Calculated properties

* Pm2O3 (space group Ia-3): DFT (r2SCAN) vibrational free energy at 50 K 53 meV atom⁻¹, vibrational free energy at 100 K 51 meV atom⁻¹, vibrational free energy at 200 K 40 meV atom⁻¹, vibrational free energy at 298 K 20 meV atom⁻¹, vibrational free energy at 600 K -79 meV atom⁻¹, vibrational free energy at 1000 K -269 meV atom⁻¹
* HfZr2P (space group Cmcm): DFT (r2SCAN) volume-normalised absorption cross-section of a small spherical particle in water over 400–700 nm 13 μm²/μm³, volume-normalised absorption cross-section of a small spherical particle in water over 700–1350 nm 3.9 μm²/μm³
* BaMgPdGa2 (space group Imm2): DFT (r2SCAN) bulk resistivity times mean free path along the axis where the product is largest 21.0 ×10⁻¹⁶ Ω m²
* CaVF4 (space group C2/c): r²SCAN+U rms displacement of Ca along the a axis at 298 K 0.085 Å, b-axis RMS displacement of Ca at 298 K 0.079 Å, root mean square atomic displacement (Ca, ∥ c, 298 K) 0.081 Å, rms displacement of V along the a axis at 298 K 0.073 Å, b-axis RMS displacement of V at 298 K 0.081 Å, root mean square atomic displacement (V, ∥ c, 298 K) 0.079 Å
* NbMnPd6 (space group P4/mmm), under 10 GPa pressure: SevenNet-l3i5 (machine-learned potential) shear modulus (VRH average) 75.00 GPa, isotropic Young's modulus in the Voigt–Reuss–Hill (VRH) scheme 200.4 GPa, C11 269.4 GPa, C12 161.1 GPa, C13 171.7 GPa, C33 292.3 GPa
* Li2CaRuCl8 (space group P-1): r²SCAN+rVV10 energy above hull (E_hull) 49 meV atom⁻¹, cohesive energy 3.58 eV per atom, calculated density 2.62 g/cc
* Sr2Mg6Sn3 (space group P-62m): DFT (r2SCAN) unscreened free-carrier plasma energy ħω_p 2.43 eV, minimum unscreened ħω_p over polarizations 1.86 eV, lowest plasmon frequency 11.43 eV, absorptance averaged over the solar spectrum in the opaque limit 49 %, fraction of daylight transmitted by a 10-nm-thick film 19 %, hyperbolic bandwidth 0.00 eV
* Sr2Ni3AgSb4 (space group P-4m2): DFT (r2SCAN) modulus of elasticity in shear 30.9 GPa, Young's modulus of elasticity 82.0 GPa, Poisson's ratio σ 0.32, calculated density 7.20 g/cc, hydrostatic bulk modulus 77.7 GPa, universal anisotropy index (5G_V/G_R + K_V/K_R − 6) 0.01
* CuAlSnSe4 (space group I-4): r²SCAN+rVV10 C16 0.6 GPa
* tetragonal double perovskite Sr2CdWO6 (space group I4/m): DFT (r2SCAN) energy above hull (E_hull) 17 meV atom⁻¹, cohesive energy 5.58 eV per atom, calculated density 6.91 g/cc, formation energy E_f calculated with spin–orbit coupling (SOC) -2.611 eV per atom
* GaS on MoSe2: r²SCAN+rVV10 with HSE06 band edges conduction band offset E_c(GaS) − E_c(MoSe2) 0.298 eV
* monoclinic ZrO2 (space group P21/c): B3LYP cell volume per atom 12.0 Å³ per atom; vs observed: volume 11.70 Å³/atom (diffraction)
* AgCu5 (space group P4/mmm), (110) face, 5.6 Å thick: DFT (PBEsol) vacuum work function 4.73 eV
* amorphous Y2O3, Au on Y's site, mean over sites: hybrid DFT (HSE06) (remark: this method missed its lab check; a learned potential made the glass; only 3 of 6 sites gave a value) vertical defect level above E_v, charge state +1 to 0 2.31 eV, vertical (Franck–Condon) +1 → 0 transition level below the CBM 2.94 eV
* Ti5Ru4Ga (space group P4/mmm): DFT (r2SCAN) number of electrons in occupied 3d states per Ti atom 2.8, occupied Ti 3d band center relative to the Fermi level -2.78 eV, number of electrons in occupied 4d states per Ru atom 7.4, occupied Ru 4d band center relative to the Fermi level -3.30 eV, number of electrons in occupied 4s states per Ga atom 1.2, occupied Ga 4s band center relative to the Fermi level -7.53 eV
* Pd10Au11Sn3 (space group P4mm): DFT (r2SCAN) average atomic basin volume of palladium from Bader analysis 16.1 Å3, average atomic basin volume of gold from Bader analysis 17.5 Å3, average atomic basin volume of tin from Bader analysis 15.7 Å3
* SrO2 (space group C2/c): DFT (r2SCAN) Sr-projected ⟨ω_ph⟩ 146 cm^-1, O-projected ⟨ω_ph⟩ 359 cm^-1
* ScInS3 (space group P21/m): r²SCAN+rVV10 (remark: without LO-TO splitting) ω_max(Γ) 385 cm^-1
* C10H14Cl4CoN4 (space group C2/c): r²SCAN+rVV10 shifted to the HSE06 gap n(0) 1.70, electronic dielectric constant 2.89, 589 nm refractive index 1.73, optical birefringence (λ → ∞) 0.192, birefringence at 589 nm 0.205, Abbe no. 33
* cubic YH2 (111) on top of hexagonal La (0001): r²SCAN+rVV10 minimum atom–atom distance between film and substrate 2.45 Å, Φ(YH2) − Φ(La) -0.546 eV
* SrPtZn2 (space group Cmcm): DFT (r2SCAN) (remark: metallic, and in good metals electrons carry most of the heat) Pugh's ductility index (B/G) 2.42, longitudinal sound velocity 3.16 km s⁻¹, S-wave velocity V_S 1.63 km s⁻¹, average elastic wave velocity v_m 1.82 km s⁻¹, Debye temp. 195 K, amorphous limit of the lattice thermal conductivity 0.46 W/(m·K)
* AgSbO3 (space group C2/m), T/K = 600: DFT (r2SCAN) a-axis lattice thermal conductivity 2.0 W/(m·K), κ_L,b 1.5 W/(m·K), lattice thermal conductivity along [001] 0.96 W/(m·K)
* Ga3AlN4 (space group P-43m): DFT (r2SCAN) electron Fröhlich coupling constant 0.508, electron polaron binding energy E_p 48 meV, electron-polaron mass m_pol 0.25 m_e, hole–LO-phonon Fröhlich coupling α_h 1.20, binding energy of the hole polaron 115 meV, h⁺ polaron eff. mass 1.6 m_e
* LiTiP2O7 (space group P21): r²SCAN+U saturation magnetisation μ_0M_s 0.087 T